According to r²SCAN, Ba2RuOF6 in Cc has a vibrational entropy (50 K) of 29 J/(mol K), a vibrational entropy (100 K) of 90 J/(mol K), a vibrational entropy (200 K) of 198 J/(mol K), a vibrational entropy (298 K) of 279 J/(mol K), a vibrational entropy (600 K) of 439 J/(mol K) and a vibrational entropy (1000 K) of 563 J/(mol K). According to r²SCAN, Ca2TiO4 in Pnma has an isochoric heat capacity (50 K) of 15.4 J/(mol K), an isochoric heat capacity (100 K) of 54.6 J/(mol K), an isochoric heat capacity (200 K) of 108.5 J/(mol K), an isochoric heat capacity (298 K) of 135.1 J/(mol K), an isochoric heat capacity (600 K) of 161.7 J/(mol K) and an isochoric heat capacity (1000 K) of 170.1 J/(mol K). At the r2SCAN+rVV10, harmonic level, TaNi2Se2 in Pnma shows a ratio of the lowest phonon gap's upper edge to its lower (1 if there is no gap) by r2SCAN of 1.04, a zero-point energy by r2SCAN of 31.9 meV per atom and a vibrational entropy at 298 K by r2SCAN of 164.5 J/(mol K). At the r2SCAN, harmonic level, Ti4Sb3 in I-43d shows a ratio of the lowest phonon gap's upper edge to its lower (1 if there is no gap) by r2SCAN of 1.14, a zero-point energy by r2SCAN of 30.3 meV per atom and a vibrational entropy at 298 K by r2SCAN of 236.6 J/(mol K). According to r²SCAN, Ca2YAl9 in R-3m has an energy above hull of 33 meV/atom, a cohesive energy of 3.69 eV/atom, a states at Fermi level of 0.46 per eV per atom, an unenhanced Sommerfeld coefficient of 13.2 mJ/(mol K²) and a density of 2.86 g/cm³. According to r²SCAN, MgPdIn3 in P21/c has an energy above hull of 27 meV/atom, a cohesive energy of 2.93 eV/atom, a states at Fermi level of 0.39 per eV per atom, an unenhanced Sommerfeld coefficient of 4.60 mJ/(mol K²) and a density of 7.48 g/cm³. At the r2SCAN, harmonic level, Sc6Ni3P4S2 in Cmcm shows a ratio of the lowest phonon gap's upper edge to its lower (1 if there is no gap) by r2SCAN of 1.05, a zero-point energy by r2SCAN of 43.5 meV per atom and a vibrational entropy at 298 K by r2SCAN of 384 J/(mol K). According to r2SCAN+U, Ca2BiMnO6 in Cmc21 has an isochoric heat capacity (50 K) of 38 J/(mol K), an isochoric heat capacity (100 K) of 93 J/(mol K), an isochoric heat capacity (200 K) of 163 J/(mol K), an isochoric heat capacity (298 K) of 197 J/(mol K), an isochoric heat capacity (600 K) of 233 J/(mol K) and an isochoric heat capacity (1000 K) of 243 J/(mol K). According to r2SCAN+rVV10, Hg2Ge2As3P in C2 has an energy above hull of 44 meV/atom, a cohesive energy of 2.78 eV/atom, a states at Fermi level of 0.002 per eV per atom, an unenhanced Sommerfeld coefficient of 0.032 mJ/(mol K²), a density of 6.86 g/cm³ and a formation energy with spin-orbit coupling of -0.010 eV/atom. At the r²SCAN level, EuRhSiN in P4/nmm shows an energy above hull of 0.0 meV/atom, a cohesive energy of 5.53 eV/atom, a states at Fermi level of 0.65 per eV per atom, an unenhanced Sommerfeld coefficient of 6.12 mJ/(mol K²) and a density of 7.71 g/cm³. According to r²SCAN, ScAgGaSn in Pmmm has an energy above hull of 48 meV/atom, a cohesive energy of 3.62 eV/atom, a states at Fermi level of 0.33 per eV per atom, an unenhanced Sommerfeld coefficient of 3.12 mJ/(mol K²), a density of 7.29 g/cm³ and a formation energy with spin-orbit coupling of -0.373 eV/atom. According to r2SCAN+U, Ce3(BO3)2Cl3 in P63/m has a vibrational entropy (50 K) of 34 J/(mol K), a vibrational entropy (100 K) of 108 J/(mol K), a vibrational entropy (200 K) of 239 J/(mol K), a vibrational entropy (298 K) of 336 J/(mol K), a vibrational entropy (600 K) of 538 J/(mol K) and a vibrational entropy (1000 K) of 704 J/(mol K). At the r²SCAN level, La21Fe8Sn7C12 in Fm-3m shows an energy above hull of 0.0 meV/atom, a cohesive energy of 5.38 eV/atom, a states at Fermi level of 0.36 per eV per atom, an unenhanced Sommerfeld coefficient of 40.8 mJ/(mol K²), a density of 6.35 g/cm³ and a formation energy with spin-orbit coupling of -0.504 eV/atom. According to r2SCAN+rVV10, amorphous Ge37Si18Se45 (remark: a learned potential made the glass) has a vibrational entropy at 300 K of 4.27 k_B per atom and a zero-point energy of 34.2 meV/atom. According to r²SCAN, MgPdCu in Cm has an energy above hull of 82 meV/atom, a cohesive energy of 3.63 eV/atom, a states at Fermi level of 0.23 per eV per atom, an unenhanced Sommerfeld coefficient of 1.65 mJ/(mol K²) and a density of 7.49 g/cm³. According to r2SCAN+rVV10, La6BiSb3Te2 in C2/m has an energy above hull of 2 meV/atom, a cohesive energy of 5.07 eV/atom, a states at Fermi level of 0.38 per eV per atom, an unenhanced Sommerfeld coefficient of 10.8 mJ/(mol K²), a density of 6.63 g/cm³ and a formation energy with spin-orbit coupling of -1.628 eV/atom. According to r²SCAN, MgAgZn4 in F-43m has an energy above hull of 0.0 meV/atom, a cohesive energy of 1.85 eV/atom, a states at Fermi level of 0.24 per eV per atom, an unenhanced Sommerfeld coefficient of 3.42 mJ/(mol K²) and a density of 7.08 g/cm³. At the PBEsol+DMFT level, delta′-niobium(III) nitride (NbN) (pressurized to 10 GPa) shows an electronic heat capacity coefficient γ of 0.994 mJ/(mol K²). Measurements on NbN (phase not stated) at ambient pressure find a Sommerfeld coefficient of 2.6 mJ/(mol K²) (low-temperature specific heat). According to r²SCAN, CaLa4Si3O13 in P63 has a vibrational entropy (50 K) of 29 J/(mol K), a vibrational entropy (100 K) of 113 J/(mol K), a vibrational entropy (200 K) of 281 J/(mol K), a vibrational entropy (298 K) of 420 J/(mol K), a vibrational entropy (600 K) of 722 J/(mol K) and a vibrational entropy (1000 K) of 974 J/(mol K). According to r²SCAN, V4SnC2P in P-6m2 has an energy above hull of 73 meV/atom, a cohesive energy of 5.66 eV/atom, a states at Fermi level of 0.56 per eV per atom, an unenhanced Sommerfeld coefficient of 10.48 mJ/(mol K²), a density of 6.41 g/cm³ and a formation energy with spin-orbit coupling of -0.595 eV/atom. According to r²SCAN, rhombohedral lanthanum oxide fluoride (LaOF) has a vibrational entropy (50 K) of 4.5 J/(mol K), a vibrational entropy (100 K) of 19.2 J/(mol K), a vibrational entropy (200 K) of 50.4 J/(mol K), a vibrational entropy (298 K) of 74.7 J/(mol K), a vibrational entropy (600 K) of 123.0 J/(mol K) and a vibrational entropy (1000 K) of 160.5 J/(mol K). According to r²SCAN, La12InSn3 in P4/mmm has an energy above hull of 0.0 meV/atom, a cohesive energy of 4.22 eV/atom, a states at Fermi level of 1.16 per eV per atom, an unenhanced Sommerfeld coefficient of 43.7 mJ/(mol K²), a density of 6.86 g/cm³ and a formation energy with spin-orbit coupling of -0.514 eV/atom. According to r²SCAN, Ba2HoRuO6 in Fm-3m has an isochoric heat capacity (50 K) of 49 J/(mol K), an isochoric heat capacity (100 K) of 108 J/(mol K), an isochoric heat capacity (200 K) of 174 J/(mol K), an isochoric heat capacity (298 K) of 206 J/(mol K), an isochoric heat capacity (600 K) of 236 J/(mol K) and an isochoric heat capacity (1000 K) of 244 J/(mol K). At the r²SCAN level, Hf3V3N in Fd-3m shows an energy above hull of 4 meV/atom, a cohesive energy of 6.01 eV/atom, a states at Fermi level of 0.81 per eV per atom, an unenhanced Sommerfeld coefficient of 13.30 mJ/(mol K²), a density of 10.69 g/cm³ and a formation energy with spin-orbit coupling of -0.600 eV/atom. According to r2SCAN+rVV10, NaCl-type holmium monobismuthide (HoBi) (remark: 4f levels left out) has an energy above hull of 0.0 meV/atom, a states at Fermi level of 0.12 per eV per atom, an unenhanced Sommerfeld coefficient of 0.56 mJ/(mol K²), a density of 10.22 g/cm³ and a formation energy with spin-orbit coupling of -1.079 eV/atom. As measured, HoBi (Fm-3m) has a formation enthalpy of -224 kJ/mol (powder, 298 K, high-temperature direct synthesis calorimetry). At the r²SCAN level, Ca2MgPd3Sb4 in P-4m2 shows an energy above hull of 69 meV/atom, a cohesive energy of 3.59 eV/atom, a states at Fermi level of 0.39 per eV per atom, an unenhanced Sommerfeld coefficient of 9.1 mJ/(mol K²), a density of 6.52 g/cm³ and a formation energy with spin-orbit coupling of -0.745 eV/atom. According to r²SCAN, SrCuAs2 in I4/mmm has an energy above hull of 67 meV/atom, a cohesive energy of 3.52 eV/atom, a states at Fermi level of 0.51 per eV per atom, an unenhanced Sommerfeld coefficient of 4.84 mJ/(mol K²) and a density of 5.77 g/cm³. According to r²SCAN, Mg8AgSn2 in C2/m has an energy above hull of 93 meV/atom, a cohesive energy of 2.20 eV/atom, a states at Fermi level of 0.32 per eV per atom, an unenhanced Sommerfeld coefficient of 8.2 mJ/(mol K²), a density of 3.66 g/cm³ and a formation energy with spin-orbit coupling of -0.099 eV/atom. At the r2SCAN+DMFT at 600 K with a fixed double counting level, La2FeSn4 in Amm2 (double counting: fixed, bands: r2scan, kelvin: 600) shows a magnetic ions' share of the states at the poorer edge of the gap by DMFT, taken as 0 if there is no gap or a wide band sets it of 0.00 % and an electronic heat capacity coefficient by DMFT of 42.7 mJ/(mol K²). At the PBEsol+DMFT level, RuNiMgGa in F-43m (at the lattice parameters of RuNiZnGa) shows an electronic heat capacity coefficient γ of 4.240 mJ/(mol K²). At the r²SCAN level, Pt6In2BP in I4mm shows an energy above hull of 78 meV/atom, a cohesive energy of 5.29 eV/atom, a states at Fermi level of 0.29 per eV per atom, an unenhanced Sommerfeld coefficient of 6.9 mJ/(mol K²), a density of 13.98 g/cm³ and a formation energy with spin-orbit coupling of -0.400 eV/atom. According to r²SCAN, Ca3CdF8 in Pm-3m has a mean linear thermal expansion coefficient at 300 K of 16.06 10⁻⁶/K, a mean Grüneisen parameter at 300 K of 1.720, a heat capacity at constant pressure at 300 K of 268.4 J/(mol K) and an entropy at 298.15 K of 279.7 J/(mol K).